With r2SCAN+SOC, we obtain for MgTa₂O₆ (magnesium ditantalate) (P4₂/mnm, tetragonal) a volume of 11.4 Å³ per atom. Experimentally, it has a volume of 11.38 Å³/atom (diffraction).
Calculations on NbTi (P4/nmm, tetragonal) with DFT (r2SCAN) yield a volume of 17.7 Å³ per atom.
Calculations on In6WO12 (R-3) (+1.6% biaxial strain in the (10-10) plane) with hybrid DFT (HSE06) yield a volume of 12.5 Å³ per atom. When unstrained In6WO12 (R-3) is measured, the volume is 12.19 Å³/atom (diffraction).
With DFT (r2SCAN), we obtain for PtRh₃La₂ (R3̄m, rhombohedral) a volume of 19.0 Å³ per atom.
With MACE-MPA-0 (machine-learned potential), we obtain for SnTiS₂Se₂ (C2, monoclinic) a volume of 30.9 Å³ per atom.
With DFT (PBEsol), we obtain for Mg₂SrCs₂S₄ (C2/m, monoclinic) (under biaxial strain of +1.6% in the (001) plane) a volume of 29.4 Å³ per atom.
With DFT (r2SCAN), we obtain for Hf24ZrGe7O64 (P-42m) a volume of 10.9 Å³ per atom.
With DFT (r2SCAN), we obtain for Ti6RuSb2 (P-62m) a volume of 17.9 Å³ per atom.
With DFT (PBEsol), we obtain for Hf2TiCrN4 (Imma) (Imma order with 62% unlike pairs) a volume of 10.2 Å³ per atom.
With DFT (r2SCAN), we obtain for BaPdAu2 (R-3m) a volume of 25.6 Å³ per atom.
With PET-OMat-S (machine-learned potential), we obtain for InRu₃Mg₂ (Cmmm, orthorhombic) a volume of 16.0 Å³ per atom.
Calculations on V₃Si₄C₇ (R3m, rhombohedral) (at 7.5 GPa) with PET-OMat-S (machine-learned potential) yield a volume of 10.6 Å³ per atom.
With DFT (LDA), we obtain for PbAlCa₆O₂ (Fm3̄m, cubic) a volume of 21.1 Å³ per atom.
With DFT (PBEsol), we obtain for PbSn₃Cl₈ (Cm, monoclinic) a volume of 28.2 Å³ per atom.
Calculations on Rh₄Cr (I4/mmm, tetragonal) with DFT (PBEsol) yield a volume of 13.1 Å³ per atom.
Calculations on TiAg₃LiSeS₃ (R3m, rhombohedral) with SevenNet-0+D3(BJ) (machine-learned potential) yield a volume of 23.2 Å³ per atom.